When MgSr₃Ba₆ (space group P2₁/m, No. 11) is calculated with r2SCAN meta-GGA, the bulk modulus K is 10 GPa. We ran r2SCAN+rVV10 on Hf2ON2 (space group P1) and found that its bulk modulus K is 231 GPa. We ran DFT (PBEsol) on Ca₃BaSi₈ (space group R32, No. 155) and found that its bulk modulus K is 64 GPa. When cadmium monosulfide (space group R3m, No. 160) is calculated with Stillinger-Weber (force field), the bulk modulus K is 61 GPa. In experiments on CdS (greenockite, P63mc), the bulk modulus is 60.7 GPa (single crystal, 298 K, adiabatic, constant electric field). We ran DFT (PBEsol) on ZrSiS (space group P4/nmm) and found that its bulk modulus K is 141 GPa. In the lab, it shows a bulk modulus of 141 GPa (tetragonal PbFCl-type, high-pressure synchrotron XRD). When VZnMg₁₄O₁₆ (space group Pmmm, No. 47) is calculated with r2SCAN+U, the bulk modulus K is 170 GPa. When SnSc₃ (space group Pm3̄m, No. 221) (with the lattice vectors of Ti₃Sn) is calculated with DFT (PBEsol), the bulk modulus K is 154 GPa. When Ga₂AuMgBa (space group Imm2, No. 44) is calculated with r2SCAN meta-GGA, the bulk modulus K is 55 GPa. We ran r2SCAN meta-GGA on AlCr₂TaC₂ (space group P6₃/mmc, No. 194) and found that its bulk modulus K is 182 GPa. We ran r2SCAN meta-GGA on LiSi2N3 (space group Cmc21) and found that its bulk modulus K is 169 GPa. We ran r2SCAN meta-GGA on CrNiSi (space group Cmcm) and found that its bulk modulus K is 169 GPa. We ran r2SCAN meta-GGA on GaY₂As (space group Cmcm, No. 63) and found that its bulk modulus K is 75 GPa.